First-principles data

Task: estimate the r2SCAN+rVV10 result for SrSbAs (P2$_1$/m).
Answer: electric field gradient (EFG) V$_{zz}$ at strontium nuclei -0.55 ×10²¹ V/m², quadrupole asymmetry parameter for strontium 0.10, magnitude of e²qQ/h at the Sr site 4.09 MHz, highest nuclear quadrupole resonance frequency of strontium 0.681 MHz, electric field gradient (EFG) V$_{zz}$ at antimony nuclei -39.6 ×10²¹ V/m² and quadrupole asymmetry parameter for antimony 0.12

Q: What does vdW-DF2 give for Nb$_2$TiSnS$_8$ (P$\bar{1}$)?
A: The near-Fermi-level density of states (DOS, window half-width ≈ 0.4 eV) is 0.408 states/eV per atom.

Q: What does r2SCAN shifted to the HSE06 gap give for rhombohedral Na4S8UY3 (R-3m)?
A: The theoretical absorption threshold measured from the band-gap energy is 0.03 eV, the direct absorption onset at α = 10 μm⁻¹ is 4.30 eV, the α$_{direct}$ at λ = 589 nm is 4.4 per μm and the limiting efficiency of a 0.5-micrometre-thick solar cell based on the direct absorption spectrum is 29.7 %.

Task: estimate the r²SCAN result for Y$_3$NbRu$_4$ (P4/mmm).
Answer: number of electrons in occupied 4d states per Y atom 2.1, E$_F$-referenced center of mass of the occupied Y 4d partial DOS -1.99 eV, number of electrons in occupied 4d states per Nb atom 3.9, E$_F$-referenced center of mass of the occupied Nb 4d partial DOS -3.01 eV, number of electrons in occupied 4d states per Ru atom 7.4 and E$_F$-referenced center of mass of the occupied Ru 4d partial DOS -1.94 eV

Task: estimate the r²SCAN result for MgRhGa2 (Cmcm).
Answer: electric field gradient (EFG) V$_{zz}$ at gallium nuclei -8.03 ×10²¹ V/m², quadrupole asymmetry parameter for gallium 0.00, magnitude of e²qQ/h at the Ga site 33.2 MHz and highest nuclear quadrupole resonance frequency of gallium 16.6 MHz

Task: estimate the HSE result for La$_2$ZrO$_5$ (Pnma).
Answer: κ$_L$ along a at 300 K (HSE06, BTE) 3.09 W/(m·K), bb component of the lattice thermal conductivity tensor at 300 K (BTE with HSE06 force constants) 4.08 W/(m·K), HSE06 κ$_{ph}$(300 K) along the crystallographic c axis from the Peierls–Boltzmann equation 3.22 W/(m·K), phonon MFP at 50% of cumulative κ$_L$ at 300 K from the HSE06 Boltzmann transport equation 18.4 nm, average isotopically pure lattice thermal conductivity at 300 K (BTE, HSE06) 3.48 W/(m·K) and four-phonon contribution to the total scattering rate of heat-carrying phonons at 300 K (HSE06) 5.2 %

Q: What does r2SCAN+U+rVV10 give for K$_2$CuBr$_2$Cl$_2$ (Fmmm)?
A: The nearest-neighbour bond length d(Cu–Cl) is 2.26 angstrom, the nearest-neighbour bond length d(Cu–Br) is 2.45 angstrom and the nearest-neighbour bond length d(K–Cl) is 3.16 angstrom.

Task: estimate the PET-MAD-S 1.6 (machine-learned potential) result for Al$_5$As$_4$Sb (I$\bar{4}$).
Answer: elastic constant C$_{44}$ 49.08 GPa, ν$_H$ 0.252, empirically estimated Vickers hardness 5.651 GPa, longitudinal sound velocity v$_l$ (polycrystalline) 5.431 km s⁻¹, transverse sound velocity v$_t$ of the polycrystalline aggregate 3.127 km s⁻¹ and Debye temperature (elastic) 357.7 K

Task: estimate the r2SCAN shifted to the HSE06 gap result for Li$_2$TlPuO$_6$ (R3).
Answer: theoretical absorption threshold measured from the band-gap energy 0.43 eV, direct absorption onset at α = 10 μm⁻¹ 3.02 eV, α$_{direct}$ at λ = 589 nm 0.00 per μm and limiting efficiency of a 0.5-micrometre-thick solar cell based on the direct absorption spectrum 9.2 %

Q: What does HSE give for the nitrogen-vacancy pair (N$_{P}$–V$_{In}$) in zinc-blende indium phosphide (remark: N_P–v_In(+3) can rearrange into a lower defect; the host may rearrange around N_P–v_In(+3); N_P–v_In can rearrange into a lower defect)?
A: The metastable (3+/2+) charge transition level above the VBM is 0.59 eV and the metastable (3+/2+) charge transition level below the CBM is 0.76 eV.

Task: estimate the B3PW91 result for α-vanadium(V) oxide.
Answer: theoretical bandgap energy 3.8 eV
As measured, it has an optical gap of 2.38 eV (orthorhombic layered (Pmmn), optical reflectance).

Task: estimate the r²SCAN result for a (100) slab of CaMgSi (calcium magnesium silicide) (Pnma).
Answer: valence band maximum below the vacuum level 2.1 eV

Task: estimate the r²SCAN result for a crystalline Mo$_3$WC$_4$/amorphous ZrO$_2$ gate stack, with 2 interfacial O atoms per nm² (remark: a learned potential made the glass).
Answer: Φ$_m$ of the separated electrode 5.280 eV and unrelaxed interfacial separation energy per unit area 2.468 J/m^2

Q: What does r2SCAN+rVV10 give for PrAuBi2 (P4/nmm)?
A: The L* value is 83, the CIE a* is -1, the CIELAB b* (+ yellow, − blue) is 1 and the CIE 1976 a,b chroma is 2.

Q: What does r2SCAN+rVV10 give for orthorhombic AlGaN$_2$ (010) [wurtzite (10-10)] on top of orthorhombic Cu$_3$AsS$_4$ (110)?
A: The separation work is 1.03 J/m^2, the minimum distance across the interface d$_{min}$ is 1.76 angstrom and the dipole potential step across the interface is -0.237 eV.

Task: estimate the r²SCAN result for Sr2Rh2Cu (Immm).
Answer: electric field gradient (EFG) V$_{zz}$ at strontium nuclei -6.51 ×10²¹ V/m², quadrupole asymmetry parameter for strontium 0.70, magnitude of e²qQ/h at the Sr site 48.0 MHz, highest nuclear quadrupole resonance frequency of strontium 7.68 MHz, electric field gradient (EFG) V$_{zz}$ at rhodium nuclei 2.42 ×10²¹ V/m² and quadrupole asymmetry parameter for rhodium 0.77

Q: What does GGA-PBEsol give for LiInF$_3$ (P$\bar{1}$)?
A: The electron effective mass is 0.86 m_e.

Task: estimate the r²SCAN result for HfPd$_3$Au$_2$ (Cmmm).
Answer: bare Drude plasma energy 4.41 eV, smallest principal Drude plasma energy ħω_p 3.23 eV, energy of the lowest-lying plasmon 21.02 eV, fraction of incident sunlight absorbed by an opaque specimen 45 %, T$_{lum}$ (film thickness 10 nm) 20 % and width of the hyperbolic region 0.00 eV

Q: What does HSE06+D3(BJ) give for C$_4$H$_3$Cl$_2$NS (P2$_1$/c) (under an applied pressure of 3 GPa)?
A: The volume is 12 Å^3/atom.
Measurements on C4H3Cl2NS (P21/c) at ambient pressure find a volume of 15.05 Å³/atom (293 K, diffraction).

Task: estimate the r2SCAN+rVV10 with HSE06 band edges result for the selenium vacancy (V$_{Se}$) in BaIn$_2$Se$_4$ (Fddd) (Wyck. 32h, x/a = 0.0, y/b = 0.25, z/c = 0.66, allowed chemical potentials that minimize the defect's E$_f$) (remark: further charges may be stable).
Answer: defect formation energy with E$_F$ halfway between the VBM and CBM 1.40 eV

Task: estimate the GGA-PBEsol result for W$_2$Rh$_3$Zn (P4/mmm) (remark: without LO-TO splitting).
Answer: top zone-centre optical mode 237 cm⁻¹

Task: estimate the HSE result for interstitial Si in tetragonal SiS2 (I-42d) (remark: further charges may be stable).
Answer: (4+/2+) charge transition level above the VBM 0.18 eV, (4+/2+) charge transition level below the CBM 4.03 eV, (2+/0) charge transition level above the VBM 2.08 eV, (2+/0) charge transition level below the CBM 2.12 eV, (0/1−) charge transition level above the VBM 2.62 eV and (0/1−) charge transition level below the CBM 1.59 eV

Q: What does r2SCAN+rVV10 give for TlAg3TiTe4 (P-43m)?
A: The mean Bader basin volume V$_{Bader}$ of Tl is 36.0 Å^3, the mean Bader basin volume V$_{Bader}$ of Ag is 26.2 Å^3, the mean Bader basin volume V$_{Bader}$ of Ti is 12.3 Å^3 and the mean Bader basin volume V$_{Bader}$ of Te is 42.5 Å^3.

Q: What does r²SCAN give for RhPdAuSn (F$\bar{4}$3m)?
A: The bare Drude plasma energy is 6.12 eV, the plasmonic quality factor −ε$_1$/ε$_2$ at 633 nm is 0.32, the fraction of incident sunlight absorbed by an opaque specimen is 40 %, the T$_{lum}$ (film thickness 10 nm) is 35 % and the ⟨ε$_2$^inter⟩ (800–2500 nm) is 17.

Task: estimate the HSE12s+SOC result for La$_3$FeBi (R3m).
Answer: near-Fermi-level density of states (DOS, window half-width ≈ 0.2 eV) 0.672 states/eV per atom

Task: estimate the r²SCAN result for Pt$_2$AuAl (P4/mmm).
Answer: plasma energy ħω_p 2.53 eV, v$_F$,rms 5.44 ×10⁵ m/s, ρ$_0$ × λ 43.3 ×10⁻¹⁶ Ω m², lowest plasma frequency ω$_p$ 2.33 eV, ω$_p$,max 2.63 eV and figure of merit ρλ along the optimal transport axis 38.7 ×10⁻¹⁶ Ω m²

Q: What does r²SCAN give for CeCdIn (P$\bar{3}$m1)?
A: The rigidity modulus is 36 GPa and the Young's modulus is 89 GPa.

Task: estimate the r2SCAN+DMFT at 600 K with a fixed double counting, paramagnetic result for NbWS4 (P-6m2) (double counting: fixed, bands: r2scan, kelvin: 600).
Answer: charge gap of the paramagnetic DMFT solution 0.0 eV, mass enhancement m*/m from DFT+DMFT 1.13, DMFT Sommerfeld coefficient C$_{el}$/T per formula unit 6.7 mJ/(mol K²), largest dynamically screened local magnetic moment along a single axis in the paramagnetic phase (DMFT) 0.21 Bohr magnetons and maximum instantaneous local moment along a single axis (DMFT) 1.68 Bohr magnetons

Q: What does r2SCAN+rVV10 give for monoclinic Te3Tl2U (C2/m)?
A: The density of states at the Fermi energy is 0.17 per eV per atom.

Q: What does r2SCAN shifted to the HSE06 gap give for KPH$_2$S$_2$ (C2/c)?
A: The refractive index (589 nm, 42° from c) is 1.70, the n (E ∥ b, λ = 589 nm) is 1.78 and the index of refraction at 589 nm along a principal axis tilted 14° from a is 1.98.

Q: What does r²SCAN give for TbBO$_3$ (terbium orthoborate) (R$\bar{3}$c)?
A: The formation energy from the elements is -3.3 eV/atom.

Task: estimate the r2SCAN with HSE06 band edges result for the palladium vacancy (V$_{Pd}$) in roterbärite (BiCuPdSe$_3$).
Answer: (2+/0) charge transition level above the VBM 0.20 eV, (2+/0) charge transition level below the CBM 0.81 eV, (0/2−) charge transition level above the VBM 0.45 eV and (0/2−) charge transition level below the CBM 0.55 eV